Computed values

Ta2GaB in P63/mmc | HSE06 hybrid DFT | mean atomic volume: 15 Å³/atom
orthorhombic OsBaO5 in No. 44 | r2SCAN meta-GGA | heat of formation: -1.7 eV atom⁻¹
orthorhombic TiBaOF4 in No. 57 | r2SCAN meta-GGA | mean atomic volume: 14 Å³/atom; vs measured: volume = 14.02 Å³/atom (diffraction)
tetragonal BiAg2Mg3 in No. 123 | r2SCAN meta-GGA | spectral extent of optical hyperbolicity: 0.00 eV | mean imaginary dielectric constant ε₂ due to interband transitions at wavelengths of 800 to 2500 nm: 62
monoclinic Y13Gd3O24(110) surface in No. 5, O termination above YO, from the bulk band edges | HSE06 hybrid DFT | conduction band minimum below the vacuum level: 0.4 eV
ScB4 in P4/mbm, (110) surface, ending in half a plane of Sc2B2 over B | r2SCAN meta-GGA | surface energy γ: 2.7 J/m^2
Mg2Cu3Bi in R-3m | DFT (PBEsol) | DOS near E_F (about ±0.2 eV): 0.313 states/eV per atom | G_VRH: 26.65 GPa | VRH Young's modulus: 70.48 GPa | elastic modulus C11: 135.7 GPa | elastic modulus C12: 61.75 GPa | elastic modulus C13: 51.89 GPa
orthorhombic ordered SrRu2GeAs0.5P0.5 in No. 38 | PET-OMAD-S (machine-learned potential) | mean atomic volume: 18 Å³/atom
orthorhombic ZnMg14CaO16 in No. 47 | r2SCAN meta-GGA | energy above the ground-state hull: 42 meV/atom | cohesive energy: 5.14 eV atom⁻¹ | calculated density: 3.77 g/cm³
glassy O-La-Hf (18.2 at.% La and 18.2 at.% Hf, balance O), V_O, avg. over sites | HSE06 hybrid DFT (remark: this method failed its lab check; a learned potential made the glass) | (+2/+1) thermodynamic transition level above the valence band edge: 3.77 eV | (+2/+1) thermodynamic transition level below the conduction band edge: 1.57 eV | (+1/0) thermodynamic transition level above the valence band edge: 4.09 eV | (+1/0) thermodynamic transition level below the conduction band edge: 1.24 eV | (0/-1) thermodynamic transition level above the valence band edge: 4.60 eV | (0/-1) thermodynamic transition level below the conduction band edge: 0.73 eV
C7H8O2S in P21/c | HSE06 hybrid DFT | calculated E_g (direct): 5.20 eV | calculated E_gap with SO coupling: 5.20 eV
chalcopyrite BeGeP2 | r2SCAN meta-GGA | root mean square atomic displacement (Be, ∥ c, 298 K): 0.087 Å | rms displacement of Be perpendicular to c at 298 K: 0.086 Å | root mean square atomic displacement (Ge, ∥ c, 298 K): 0.073 Å | rms displacement of Ge perpendicular to c at 298 K: 0.073 Å | root mean square atomic displacement (P, ∥ c, 298 K): 0.074 Å | rms displacement of P perpendicular to c at 298 K: 0.074 Å